DFT results

| Formula | Space group | System | Theory | Result | expt. |
|---|---|---|---|---|---|
| BaZnBe2O4 | P-62c | - | r2SCAN | average electron effective mass 0.59 m_0 | - |
| L12 TiAl3 | Pm-3m | - | PBEsol | atomic volume 15 Å3/atom | - |
| K2NaScO3 | Cmme, orthorhombic | - | HSE06 | calculated minimum vertical gap between the valence and conduction bands 4.41 eV | - |
| HfRu3C | Pm-3m, cubic | - | r2SCAN | electron-phonon resistivity at 300 K 12 μΩ-cm | - |
| InGaSe2 | P-3m1, trigonal | - | r2SCAN+rVV10 | reciprocal of the direction-averaged inverse hole effective mass 0.246 m_0 | - |
| ZnTe | - | at 2 GPa | SevenNet-l3i5+D3(BJ) (machine-learned potential) | atomic volume 27 Å3/atom | ZnTe (F-43m) at ambient pressure: volume 28.22 Å³/atom (diffraction) |
| Cs2LiMnO4 | Cmc21, orthorhombic | - | r2SCAN | atomic volume 19 Å3/atom | - |
| InCu2Sb | P-6m2 | - | r2SCAN | ΔHf 0.0 eV/atom | - |
| Sr4Mn2Fe2O9 | I4mm, tetragonal | - | r2SCAN | ΔHf -2.4 eV/atom | - |
| SrGe2S5 | Fd-3m, cubic | - | r2SCAN+rVV10 with independent particles and HSE06's gap, at 589 nm | Δn at 589 nm (for hν < direct Eg) 0.000 | - |
| AlBN2 | R3m, rhombohedral | +3% biaxial strain in the (0001) plane, other dimensions held | MS2 | calculated band gap 3.4 eV | - |
| system GeF2I2 | - | - | VASP (PBE-MBD) | lattice energy (U) 51.6 kJ/mol | - |
| CuAl | Pmmn, orthorhombic | on the lattice of AgAl | WC | D(E) averaged from about 0.2 eV below to about 0.2 eV above EF 0.341 states/eV per atom; mean magnitude of the group velocity on the Fermi surface 7.748 10⁵ m/s | - |
| β-GaS | - | 2D slab, 2 layers | PBE+D3(BJ) | energy of cleavage 0.3 J/m^2 | - |
| Mn2NiPd7 | Cmmm, orthorhombic | - | PBE | largest local moment 3.87 Bohr magnetons; saturation magnetisation μ_0M_s 0.82 T; absolute DOS spin polarization at EF 28 %; ferromagnetic stabilization energy relative to the lowest competing magnetic order 9 meV per magnetic atom | - |
| Na2SrSnS4 | Fmm2 | - | r2SCAN | optical dielectric constant 4.66 | - |